Computed values

## indium trifluoride in R-3c
PET-OMat-S (machine-learned potential) results
volume: 16.2 Å³/atom
experimental value: volume 15.19 Å³/atom (diffraction)

## CuAu-ordered AlGaAs2
the Wannier-Mott model (on r²SCAN's masses and permittivity) results
radius of the exciton by the Wannier-Mott model: 75.0 Å
binding energy of the exciton by the Wannier-Mott model: 0.010 eV

## lithium copper chloride Li13Cu4Cl9 in Cmmm
rev-vdW-DF2 results
volume: 16.1 Å³/atom

## zinc-blende cadmium monosulfide in F-43m
PBEsol+D3 results
volume: 24.3 Å³/atom
experimental value: volume 24.81 Å³/atom (diffraction)

## potassium platinum oxide K2PtO2 in Immm
r2SCAN results
density: 6.18 g/cm³
energy above competing phases: -40 meV/atom
cohesive energy: 3.82 eV/atom

## calcium nickel silicide CaNi2Si2 in I4/mmm
r²SCAN, from the Fermi surface results
mean plasma frequency: 5.46 eV

## hafnium molybdenum silicide HfMoSi in Pnma, species: O2
r2SCAN results
energy given off on taking up O2: 10.14 eV per molecule
mass that the first step takes up as O2: 5.9 %

## defect chalcopyrite cadmium selenogallate in I-4
r2SCAN results
energy of formation: -0.75 eV/atom